Calculated properties

Nitrogen on the oxygen site (next to 2 Ge and 1 Pd) in a sheet of Pd$_2$GeO$_6$ (1 of 30 replaced) was studied in HSE, where its calculated largest energy gap near the Fermi level equals 3.051 eV, its calculated energy separation between the highest filled and lowest empty states equals 3.051 eV, its net magnetic moment of the simulation cell (spin only) equals 1 μB and its largest atomic spin magnetic moment equals 0.693 μB.
Within PBEsol0, Mg$_7$ReP$_4$N$_{12}$ [P1, triclinic] (near configuration) is found to have a calculated largest energy gap near the Fermi level of 2.038 eV and a calculated energy separation between the highest filled and lowest empty states of 2.038 eV.
Within DFT-LDA, arsenic on the selenium site in MgCd$_2$S$_2$Se [Imm2, orthorhombic] (1 of 5 replaced) (remark: doubtful) is found to have a calculated largest energy gap near the Fermi level of 0.633 eV.
Within HSE, InGa$_5$P$_4$As$_2$ [Cm, monoclinic] is found to have a calculated largest energy gap near the Fermi level of 1.704 eV and a calculated energy separation between the highest filled and lowest empty states of 1.704 eV.
In8P5As3 [P3m1] was studied in HISS, where its calculated largest energy gap near the Fermi level equals 1.277 eV and its calculated energy separation between the highest filled and lowest empty states equals 1.277 eV.
A neutral potassium vacancy defect in K$_2$Ag$_2$ZrTe$_4$ [C2, monoclinic] (36-site supercell) was studied in vdW-DF2, where its calculated largest energy gap near the Fermi level equals 1.350 eV and its calculated energy separation between the highest filled and lowest empty states equals 0.000 eV.
When undoped SiC (6H, P63mc) is measured, the band gap is 2.86 eV (300 K). Te substituting for Si (site 1 of 3) in 6H-SiC [P63mc] (1 in 24) was studied in r²SCAN, where its calculated largest energy gap near the Fermi level equals 1.657 eV and its calculated energy separation between the highest filled and lowest empty states equals 0.000 eV.
As measured, Cu3V2O8 (P-1) has a band gap of 2.18 eV (powder, diffuse reflectance). mcbirneyite (copper(II) orthovanadate) was studied in PBEsol0, where its calculated largest energy gap near the Fermi level equals 3.493 eV, its calculated energy separation between the highest filled and lowest empty states equals 3.493 eV and its largest atomic spin magnetic moment equals 0.764 μB.
A Sr atom occupying a Lu lattice site (SrLu) in KLi2LuSb2 [P-3m1] (1 out of 4) was studied in HSE, where its calculated largest energy gap near the Fermi level equals 1.181 eV and its calculated energy separation between the highest filled and lowest empty states equals 0.000 eV.
Within DSH, a neutral fluorine vacancy defect (next to 1 Li, 1 Na and 2 Y) in NaLiY$_2$F$_8$ [Cmcm, orthorhombic] (24-site supercell) is found to have a calculated largest energy gap near the Fermi level of 8.026 eV, a calculated energy separation between the highest filled and lowest empty states of 3.721 eV, a net magnetic moment of the simulation cell (spin only) of 1 μB and a largest atomic spin magnetic moment of 0.070 μB.
Cobalt on the calcium site in cubic calcium metasilicate perovskite [Pm$\bar{3}$m, cubic] (doped with 12.5% cobalt) was studied in HSE (remark: doubtful: the cell's symmetry or starting geometry may have kept it from a lower structure), where its calculated largest energy gap near the Fermi level equals 3.975 eV, its calculated energy separation between the highest filled and lowest empty states equals 3.975 eV and its largest atomic spin magnetic moment equals 2.817 μB.
Within HSE, a 2D sheet of uranyl metaborate (UB$_2$O$_6$) is found to have a calculated largest energy gap near the Fermi level of 4.974 eV and a calculated energy separation between the highest filled and lowest empty states of 4.974 eV.
Within HSE, hydrogen on the oxygen site (site 3 of 4) in NbVO$_5$ [Pnma, orthorhombic] (1 of 20 replaced) (remark: doubtful: a hybrid seldom loses a moment, so this one has probably kept a false state from its start) is found to have a calculated largest energy gap near the Fermi level of 3.213 eV, a calculated energy separation between the highest filled and lowest empty states of 0.000 eV, a net magnetic moment of the simulation cell (spin only) of 0.000 μB and a largest atomic spin magnetic moment of 0.003 μB.
RbNiInCl6 [P312, No. 149] was studied in RS-DDH, where its calculated largest energy gap near the Fermi level equals 6.120 eV, its calculated energy separation between the highest filled and lowest empty states equals 6.120 eV and its largest atomic spin magnetic moment equals 1.720 μB.
A neutral gallium vacancy defect in a sheet of GaAlSe$_3$ (30-site supercell) was studied in GGA-PBEsol, where its calculated largest energy gap near the Fermi level equals 0.887 eV and its calculated energy separation between the highest filled and lowest empty states equals 0.000 eV.
A neutral nickel vacancy defect (site 1 of 2) in AgNiSO$_4$F [P$\bar{1}$, triclinic] (32-site supercell) was studied in HSEsol, where its calculated largest energy gap near the Fermi level equals 3.548 eV, its calculated energy separation between the highest filled and lowest empty states equals 0.163 eV, its net magnetic moment of the simulation cell (spin only) equals 4 μB and its largest atomic spin magnetic moment equals 1.783 μB.
KPuCO5 [P63/mmc] was studied in HSE, where its calculated largest energy gap near the Fermi level equals 4.428 eV, its calculated energy separation between the highest filled and lowest empty states equals 4.428 eV and its largest atomic spin magnetic moment equals 2.434 μB.
Experiment gives undoped Mg2SiO4 (forsterite, olivine, Pnma) a band gap of 8.8 eV (approximate). Within MS2, Fe substituting for Si in Mg2SiO4 [P-3m1] (1 in 6) is found to have a calculated largest energy gap near the Fermi level of 1.679 eV.
Ba$_2$ZnAs$_2$ [C2/c, monoclinic] was studied in HSE, where its calculated largest energy gap near the Fermi level equals 1.170 eV and its calculated energy separation between the highest filled and lowest empty states equals 1.170 eV.
Within DFT-LDA, oxygen on the nitrogen site (site 1 of 9) in BiN$_9$ [P$\bar{1}$, triclinic] (1 of 36 replaced) is found to have a calculated largest energy gap near the Fermi level of 1.864 eV and a calculated energy separation between the highest filled and lowest empty states of 0.000 eV.
Within RS-DDH, Ge substituting for P (site 1 of 3) in AlB4P3As2 [R3m] (1 in 12) is found to have a calculated largest energy gap near the Fermi level of 0.584 eV and a calculated energy separation between the highest filled and lowest empty states of 0.000 eV.
Zinc on the indium site (site 1 of 2) in In$_2$PbBr$_6$ [R3, rhombohedral] (1 of 8 replaced) was studied in GGA-PBEsol, where its calculated largest energy gap near the Fermi level equals 1.497 eV and its calculated energy separation between the highest filled and lowest empty states equals 0.000 eV.
Lithium on the copper site in SrCuF$_4$ [I4/mcm, tetragonal] (1 of 4 replaced) was studied in DD-RSH-CAM (remark: doubtful), where its calculated largest energy gap near the Fermi level equals 4.512 eV.
A neutral francium vacancy defect in FrLiPo [P4/nmm, tetragonal] (24-site supercell) was studied in HSE, where its calculated largest energy gap near the Fermi level equals 1.932 eV and its calculated energy separation between the highest filled and lowest empty states equals 0.000 eV.
Arsenic on the selenium site in AuGaSe$_2$ [P4$_2$/m, tetragonal] (1 of 16 replaced) was studied in HSE, where its calculated largest energy gap near the Fermi level equals 1.576 eV, its calculated energy separation between the highest filled and lowest empty states equals 1.440 eV, its net magnetic moment of the simulation cell (spin only) equals 1 μB and its largest atomic spin magnetic moment equals 0.353 μB.
Within GW (G₀W₀@r2SCAN), the neutral helium interstitial in Al$_2$TaNbO$_8$ [Cm, monoclinic] (36-site supercell) is found to have a calculated largest energy gap near the Fermi level of 5.972 eV and a calculated energy separation between the highest filled and lowest empty states of 5.972 eV.
A neutral vanadium vacancy defect (site 2 of 2) in V$_2$CrGaO$_6$ [R3, rhombohedral] (40-site supercell) was studied in HSE, where its calculated largest energy gap near the Fermi level equals 2.188 eV, its calculated energy separation between the highest filled and lowest empty states equals 2.188 eV, its net magnetic moment of the simulation cell (spin only) equals 1 μB and its largest atomic spin magnetic moment equals 2.560 μB.
Within HSE, KLaSiS$_4$ [P2$_1$, monoclinic] is found to have a calculated largest energy gap near the Fermi level of 3.739 eV and a calculated energy separation between the highest filled and lowest empty states of 3.739 eV.
Si substituting for S (site 2 of 3) in Cu3PS4 [Pmn21] (1 in 16) was studied in HSE, where its calculated largest energy gap near the Fermi level equals 0.595 eV and its calculated energy separation between the highest filled and lowest empty states equals 0.462 eV.
Within HSE, tin on the gallium site (site 2 of 2) in Ga$_2$AlB$_2$As$_5$ [R3m, rhombohedral] (1 of 6 replaced) is found to have a calculated largest energy gap near the Fermi level of 0.637 eV and a calculated energy separation between the highest filled and lowest empty states of 0.000 eV.
Within HSE, tellurium on the sulfur site (site 2 of 4) in MgZn$_7$S$_4$Se$_4$ [Cm, monoclinic] (1 of 8 replaced) is found to have a calculated largest energy gap near the Fermi level of 2.617 eV and a calculated energy separation between the highest filled and lowest empty states of 2.617 eV.
As measured, undoped BaSi2 (Pnma) has a band gap of 1.3 eV. Within HSE, bromine on the silicon site (site 1 of 3) in barium disilicide (BaSi$_2$) [Pnma, orthorhombic] (1 of 16 replaced) (remark: doubtful: a missing or small moment may come from starting with too little spin, or none) is found to have a calculated largest energy gap near the Fermi level of 0.509 eV, a calculated energy separation between the highest filled and lowest empty states of 0.000 eV, a net magnetic moment of the simulation cell (spin only) of 0.000 μB and a largest atomic spin magnetic moment of 0.000 μB.